Q: What does r2SCAN give for Sc2Co2Sn2C in C2/m?
A: The sizes of spin moments (with spin-orbit coupling, Co) is 0.75 μB.

Task: estimate the BEEF-vdW result for C20H18N4 in #2.
Answer: volume 10.4 Å³/atom
In the lab, C20H18N4 (P-1) shows a volume of 9.66 Å³/atom (110 K, diffraction).

Q: What does r2SCAN give for CuMg7O8 in P4/mmm?
A: The log moment slope with log volume is 0.32 and the hydrostatic bulk modulus is 170 GPa.

Q: What does r²SCAN+rVV10 give for HgNa2S4Si in #82?
A: The mean electron mass is 0.37 m_e.

Q: What does r2SCAN give for F3Ga4N3 in #8?
A: The energy of formation is -1.27 eV/atom.

Task: estimate the r2SCAN result for Ag2Au3Ga in #15 (remark: metallic, and in good metals electrons carry most of the heat).
Answer: bulk over shear modulus 5.69, longitudinal sound speed 3.25 km/s, transverse sound speed 1.23 km/s, mean sound speed 1.39 km/s, Debye temperature 160 K and minimum lattice thermal conductivity 0.47 W/(m K)

Task: estimate the PBEsol result for Co5Ir in #12 (remark: without LO-TO splitting).
Answer: top optical phonon 292 cm-1

Task: estimate the r2SCAN result for Al12PdSc3 in #123.
Answer: states at the Fermi level per eV per atom of its element (Sc 3d) 0.51, states at the Fermi level per eV per atom of its element (Pd 4d) 0.17 and states at the Fermi level per eV per atom of its element (Al 3p) 0.16

Task: estimate the r2SCAN result for AsAu4Ge3Sr2 in #115.
Answer: bulk modulus 81 GPa

Q: What does r²SCAN+rVV10 give for amorphous Ta38Si30Zr22Y10 oxide (remark: a learned potential made the glass)?
A: The Cahill-Pohl minimum thermal conductivity at 300 K is 0.82 W/(m K), the Cahill-Pohl minimum thermal conductivity at high temperature is 0.89 W/(m K), the longitudinal speed of sound is 4.40 km/s and the transverse speed of sound is 2.40 km/s.

Task: estimate the r2SCAN result for K2Na2NpO4 in C2/m.
Answer: nearest neighbours (Np–O) 2.20 Å, nearest neighbours (Na–O) 2.29 Å and nearest neighbours (K–O) 2.67 Å

Task: estimate the r2SCAN result for Mg4ScSr in #216 (+2.4% strain applied along the [110] axis).
Answer: volume 27.3 Å³/atom

Q: What does r²SCAN+rVV10 give for C11H10Cl2N2NiO in #2?
A: The quadrupole coupling size (O) is 8.25 MHz and the highest NQR line (O) is 2.47 MHz.

Q: What does r2SCAN give for CrB-type GaPr?
A: The plasma frequency is 2.87 eV, the rms Fermi velocity is 3.20 ×10⁵ m/s, the resistivity times mean free path is 21.2 ×10⁻¹⁶ Ω m², the lowest plasma frequency is 2.46 eV, the highest plasma frequency is 3.38 eV and the resistivity times mean free path along best axis is 15.4 ×10⁻¹⁶ Ω m².

Task: estimate the r2SCAN result for the FGaO4S (011) surface in #2 (terminated by O over S).
Answer: calculated gap at face 4.19 eV

Q: What does WC give for HInS in #187 (at the lattice parameters of ScSH)?
A: The density of states within about 0.2 eV of the Fermi level is 0.295 states/eV per atom and the mean Fermi velocity is 5.508 10⁵ m/s.

Q: What does r2SCAN give for La2Ni3GaSn4 in P-4m2?
A: The absorption of a small sphere in water (400 to 700 nm) is 15 μm²/μm³ and the absorption of a small sphere in water (700 to 1350 nm) is 6.6 μm²/μm³.

Task: estimate the r2SCAN result for Fe5Hf6Ni in #71.
Answer: mean Bader basin volume (Hf) 14.0 Å³, mean Bader basin volume (Fe) 17.1 Å³ and mean Bader basin volume (Ni) 17.3 Å³

Task: estimate the r²SCAN with HSE06 band edges result for interstitial O in MgSn(BO3)2 in R-3 (remark: further charges may be stable).
Answer: zero phonon line (hole capture at charge -2) 3.56 eV, relaxation energy (hole capture at charge -2) 1.26 eV, mean phonon energy (hole capture at charge -2) 71 meV, lower bound on the Huang Rhys factor (hole capture at charge -2) 17.8, classical barrier to nonradiative capture (hole capture at charge -2) 1.06 eV and emission peak if radiative (hole capture at charge -2) 2.31 eV

Task: estimate the TM result for Ti3MoIr4 in R-3m.
Answer: calculated band gap 0.00 eV

Q: What does r2SCAN give for Cl3O10Se2Sm5 in #12?
A: The hole mass (along b) is 0.72 m_e and the hole mass (along a) is 22 m_e.

Task: estimate the r2SCAN result for CSe4Y5 in #87.
Answer: bulk modulus 82 GPa

Q: What does r²SCAN shifted to the HSE06 gap + SOC give for 2H-I2Pb?
A: The refractive index at 589 nm (across c) is 3.10 and the refractive index at 589 nm (along c) is 2.82.
In the lab, it shows a refractive index of 2.8 (at 589 nm, in the basal plane) and a refractive index of 2.13 (at 589 nm, along c).

Q: What does HSE06 give for the point defect W_Mo in MoO3 in #176 (remark: further charges may be stable)?
A: The transition level above valence band (+3/+2) is 0.54 eV, the transition level below conduction band (+3/+2) is 3.78 eV, the transition level above valence band (+2/0) is 0.74 eV and the transition level below conduction band (+2/0) is 3.58 eV.